DFT results

Within PET-OMat-S (machine-learned potential), monoclinic ordered LaP0.25As0.25Sb0.5 in P2/m is found to have a bulk elastic modulus of 59 GPa. Within PET-OMAD-S (machine-learned potential), Rb2SrCdBi2 in P-4m2 is found to have a bulk elastic modulus of 17 GPa. trigonal AgSbSe in P-3m1 was studied in r2SCAN+rVV10, where its bulk elastic modulus equals 45 GPa. Within r2SCAN+D4, Hf3Bi2N2 in R-3m is found to have a bulk elastic modulus of 71 GPa. ZrPt2In7 in I4/mmm was studied in DFT-r2SCAN, where its bulk elastic modulus equals 97 GPa. Within MACE-MPA-0 (machine-learned potential), CrFeGe2 in Fm-3m is found to have a bulk elastic modulus of 79 GPa. monoclinic Y3MgFe in C2/m was studied in DFT-r2SCAN, where its bulk elastic modulus equals 42 GPa. Ni3Zn2In in P4/mmm was studied in DFT-r2SCAN, where its bulk elastic modulus equals 156 GPa. triclinic Mn7Al12 in P-1 was studied in DFT-r2SCAN, where its bulk elastic modulus equals 96 GPa. Within DFT-r2SCAN, ZnBe3Se4 in R3m is found to have a bulk elastic modulus of 75 GPa. Within SevenNet-l3i5 (machine-learned potential), rhombohedral SrCdS2O8 in R-3 is found to have a bulk elastic modulus of 52 GPa. Within DFT-r2SCAN, Zr4CuC2N in R-3m is found to have a bulk elastic modulus of 182 GPa. Within DFT-r2SCAN, LaMg5Sn2 in Immm is found to have a bulk elastic modulus of 47 GPa. γ-Ni2SiO4 was studied in BLYP, where its bulk elastic modulus equals 183 GPa. When it is measured, the bulk modulus is 223 GPa (powder X-ray diffraction under hydrostatic pressure). tetragonal Li2RaGeSe4 in I-42m was studied in PET-MAD-S 1.6 (machine-learned potential), where its bulk elastic modulus equals 40 GPa. Within DFT-r2SCAN, orthorhombic MnPd6Pt5 in Cmmm is found to have a bulk elastic modulus of 211 GPa.